compound, space group, case, functional, remark, result, expt.
NbVNi2B2 (niobium vanadium nickel boride), "Pmn21, #31", -, "the learned potential PET-OMATPES, at its own relaxed structure and not DFT's", -, equilibrium volume predicted by a machine-learned interatomic potential 10.27 Å³ per atom; E_form (relaxed and evaluated with an ML potential) -0.543 eV per atom; ΔE_hull from MLFF-only structural relaxation 67 meV/atom, -
Ge5Si, "I-4m2, #119", -, r²SCAN, -, mean atomic volume 22.4 Å³ per atom, -
Mn4Ta2O9, Cc, -, r²SCAN, -, density 6.98 g/cm3; decomposition energy ΔE_d (compound minus competing phases) 14 meV/atom; E_coh per atom 6.13 eV per atom, "Mn4Ta2O9 (hexagonal, Mn4Nb2O9 type, P-3c1): density 6.81 g/cm³ (X-ray density)"
cuprite Cu2O, -, -, GGA-PBEsol, -, lattice parameter a 4.232 angstrom; density 6.272 g/cm3; average distance from each atom to its closest neighbor 1.832 angstrom; mean bond length at the Cu site for 2-fold coordination 1.832 angstrom, "a = 4.27 Å (cuprite, 299 K), density 6 g/cm³ (cubic, 298 K)"
CoP3 (cobalt phosphide), "Im-3, #204", -, r2SCAN+rVV10, -, density 4.46 g/cm3; E_coh per atom 4.43 eV per atom, "density 4.41 g/cm³ (skutterudite, 298 K, X-ray density)"
fluorite-type BaF2, -, pressurized to 2.5 GPa, PBEsol+D3(BJ), -, mean atomic volume 18.2 Å³ per atom, BaF2 (Fm-3m) at ambient pressure: volume 19.86 Å³/atom (diffraction)
GaAl3As4, R3m, -, HSE06+D3(BJ), -, calculated band gap E_g 2.07 eV, "Ga0.25Al0.75As (alloy, F-43m): band gap 2.0 eV (300 K, indirect, Schottky barrier photoresponse)"
Rb3AgO2 (rubidium silver oxide), "Ibam, #72", -, r²SCAN, -, E_form -0.96 eV per atom, -
In3P2As, "Imm2, #44", -, GGA-PBEsol, -, polycrystalline shear wave velocity 2.446 km s⁻¹; θ_D from elastic constants 273.4 K, -
Na2SiTe4, "P-1, #2", -, r2SCAN+rVV10, -, bulk modulus B_0 12 GPa, -
Ba3SrNb2O9, P63/m, gap: G0W0, the Bethe-Salpeter equation (on r2SCAN's bands), -, "lowest singlet exciton binding energy from the Bethe–Salpeter equation 1.358 eV; first bright exciton energy above S_1 531 meV; E(first non-dark singlet) − E(S_1) 251 meV; total oscillator strength of the lowest bright exciton 0.30 per nm³; f_osc (first bright exciton, optimal polarization) 0.9 per nm³; singlet–triplet energy gap ΔE_ST 113.7 meV", -
Mg7Ni5O9(OH)3F3, P3m1, -, r2SCAN+U, the magnetic order is undecided, maximum magnetic moment on an individual atom 1.68 μB; μ_0M_s 0.00 T, -
NOBrF6, "R3, #146", -, r2SCAN+D4, -, E_form -0.83 eV per atom, -
2H-WS2, P63/mmc, "sheet, 2 layers", r2SCAN+rVV10, -, cleavage energy 0.39 J/m2, -
ScAl2N3 (scandium aluminum nitride), "I-4m2, #119", uniaxially strained by -0.5% along [110], GGA-PBEsol, -, polycrystalline P-wave velocity 9.020 km s⁻¹; polycrystalline shear wave velocity 4.548 km s⁻¹; θ_D from elastic constants 669.7 K, -
ZrI2 (zirconium iodide), "P-1, #2", -, r2SCAN+D3, -, density 5.81 g/cm3; decomposition energy ΔE_d (compound minus competing phases) 34 meV/atom, -